hybrid DFT (HSE06) run on beta-gallium oxide [C2/m], (100)-oriented surface, terminated by O over GaO, from the bulk band edges finished: surface electron affinity (EA) = 3.89 eV; vs measured: surface electron affinity 4 eV (single crystal, (100) face, photoemission spectroscopy)
DFT (r2SCAN) run on BaReF6 [R-3m], (11-20) surface, 7.5 Å film finished: surface electron affinity (EA) = 3.53 eV